| Compound | Space group | System | Theory | Remark | Result | measured |
|---|---|---|---|---|---|---|
| calcium hydrogen difluoride (Ca(HF2)2) | Fddd | T = 300 K | r²SCAN | - | heat capacity at constant volume (C_v) 2.52 MJ/(m³ K) | - |
| Ba6PtTi2O11 | Immm | - | r2SCAN+rVV10 | - | average volume per atom 15.8 Å3/atom | - |
| B1 lead sulfide | - | interstitial Ru | r2SCAN+rVV10 with HSE06 band edges | further charges may be stable | number of unpaired electrons in the +3 charge state 1 | - |
| BaSrO2 | R-3m | missing Ba atom | r2SCAN with HSE06 band edges | - | E_ZPL (electron capture, initial charge -1) 3.03 eV; Franck–Condon shift for electron capture at charge -1 0.82 eV; mean energy of the phonons coupled to electron capture by a center of charge -1 35 meV; lower-bound Huang-Rhys factor for capture of an electron by the defect with charge -1 23.4; classical nonradiative multiphonon (NMP) barrier for electron capture in charge state -1 1.50 eV; emission peak energy for radiative electron capture in charge state -1 2.21 eV | - |
| Zr2Mo2C3 | P-1 | Cl-for-C substitution (next to 3 Mo and 3 Zr), 1 out of 15 | HSE | - | substitutional energy 2.81 eV | - |
| Sr4GeTeI2 | P2/m | uniaxial strain ε = -1.5% along [100] | r²SCAN | - | longest I–neighbour distance in the first coordination sphere 3.731 Å; mean transverse strain ε_trans 0.389 % | - |
| cubic antimony trioxide | - | - | HSE06, corrected for spin-orbit coupling | - | calculated direct gap E_g^dir 4.59 eV | Sb2O3 (Pccn): optical gap = 3.32 eV (taking the transition as direct, at an unstated temperature, by diffuse reflectance, on a powder) |
| Pb2V2O5(SeO3)2 | P-1 | - | GGA-PBE | - | a 6.973 Å; lattice constant b 7.300 Å; cell length c 10.093 Å; interaxial angle alpha 97.39 deg; crystallographic angle β 93.14 deg; γ 95.36 deg | - |
| PdPtSbO6 | C2/c | - | r²SCAN | - | E_form -0.85 eV per atom | - |
| hexagonal aluminum diboride (0001)/orthorhombic lead chloride (001) | - | - | r2SCAN+rVV10 with HSE06 band edges | this method failed a lab check: a barrier's change between two metals on one substrate | hole barrier height 1.39 eV | - |
| NdHO | P4/nmm | - | HSE | 4f levels left out | calculated direct gap E_g^dir 3.47 eV | - |
| Cu3TaSe3S | R3m | - | r²SCAN | - | maximum e_33 over all directions 0.16 C/m2; highest longitudinal piezoelectric charge constant d 3.8 pC/N; highest shear-mode piezoelectric charge coefficient 5.8 pC/N; unsigned hydrostatic piezo coefficient d_h 0.6 pC/N; longitudinal piezoelectric g constant maximised over direction 63.7 mV m/N; (k_t²)_max 0.7 % | - |
| LuNiOsSi2 | I-4m2 | - | r²SCAN | - | absolute value of the nuclear quadrupole coupling constant of nickel 7.78 MHz; highest Ni NQR frequency 3.89 MHz; Si-site V_zz -2.09 ×10²¹ V/m² | - |
| tetragonal molybdenum dioxide (100) on monoclinic magnesium tungstate (010) | - | - | r2SCAN+rVV10 | - | minimum distance across the interface d_min 1.91 Å; interface dipole Δ 1.42 eV | - |
| Ir2Si3Se3 | R-3 | - | HSE | - | calculated direct gap E_g^dir 2.01 eV; calculated E_g (with SOC) 1.65 eV | - |
| tetragonal Zr2Ni(211)/trirutile zinc antimonate (100) | - | - | r2SCAN+rVV10 with HSE06 band edges | this method failed a lab check: a barrier's change between two metals on one substrate | electron barrier height -0.45 eV; hole barrier height 3.26 eV | - |
| Y2Sc4Rh3B6 | P6/mmm | - | r²SCAN | - | magnetic moment 0.00 μ_B/atom | - |
| Li2CaNpCl8 | P-1 | - | r2SCAN+rVV10 | - | m_e* 14.00 m_e | - |
| Mg8Zn2In | C2/m | - | r²SCAN | - | ρλ product along the least favorable axis 15.3 ×10⁻¹⁶ Ω m² | - |
| KInO | C2/m | - | r2SCAN+rVV10 | - | E_form -1.29 eV per atom | - |
| Ta3Mo5 | Immm | - | r²SCAN | - | intermediate-to-maximum principal plasma frequency ratio 0.97; total solar absorptance of a smooth, flat surface 35 %; T_vis (daylight, 10 nm thick film) 17 %; localized surface plasmon resonance quality factor −ε_1/ε_2 at 633 nm 0.12; optical reflectivity at a wavelength of 633 nm 60 %; reflectance contrast between polarisations at 633 nm 4 points | - |
| Ti3Sn | Pmmn | - | MS-B86bl | - | DOS near E_F (about ±0.4 eV) 1.068 states/eV per atom | - |
| Y2FeIn3 | P63/mmc | - | r²SCAN | - | mass density 6.95 g/cm^3 | - |
| CsBaBr3 | Pnma | - | r²SCAN | - | min. optical phonon freq. at Γ (imag. as negative) 18.19 cm^-1 | - |